Calculated properties

MnAl2I2Br6 (C2/m)
functional: r²SCAN+U+rVV10
ΔHf: -1.13 eV atom⁻¹

Cs2NbSCl5 (No. 107)
functional: r²SCAN+rVV10
dNN(Nb–S): 2.19 Å
dNN(Nb–Cl): 2.42 Å
dNN(Cs–S): 3.59 Å

Li2HgGeS2Se2 (Fmm2)
functional: BEEF-vdW
ΔHf: -0.72 eV atom⁻¹

Zr-Cu-Au compound Zr3Cu2Au (No. 99)
functional: DFT (r2SCAN)
maximum sphere-projected spin moment: 0.24 μB

CdSiSbAs (No. 24)
functional: MACE-MPA-0 (machine-learned potential)
average volume per atom: 27.9 Å³/atom

NaNpPo2 (R-3m)
functional: r²SCAN+rVV10
local magnetic moment on Np: 3.89 μB
local magnetic moment on Po: -0.05 μB

bismuth magnesium fluoride Bi2MgF12 (No. 2)
functional: r²SCAN+rVV10
me*: 0.99 m₀

calcium magnesium selenide Ca5MgSe6 (No. 12)
functional: r²SCAN+rVV10 and r²SCAN
Fröhlich polaron coupling constant for holes: 1.79
polaron binding energy for holes: 61 meV
polaron effective mass mp* (holes): 1.1 m₀
effective LO phonon energy ħω_LO: 33 meV

rock-salt strontium telluride
functional: PBE+D3
computed direct gap Eg^dir: 2.42 eV
experiment: smallest direct gap = 3.6 eV (optical spectroscopy)

double perovskite Ca2CoTeO6
functional: r²SCAN+U
B/G ratio: 2.18
longitudinal speed of sound: 6.81 km s⁻¹
shear wave velocity: 3.63 km s⁻¹
average sound velocity: 4.06 km s⁻¹
characteristic Debye temperature Θ: 531 K
lower limit of lattice thermal conductivity: 1.5 W m-1 K-1

Ca4PtO6 (R-3c), (01-12) surface, ending in half a plane of Ca over O, O, Ca and PtO
functional: DFT (r2SCAN)
energy separation of unfilled surface states below the conduction-band bottom: 1.22 eV
mean in-plane tensile surface stress: 1.6 N/m

TiCr3Ga2C2 (P3m1)
functional: DFT (r2SCAN)
d(log moment)/d(log volume): 1.41
inverse volume compressibility: 136 GPa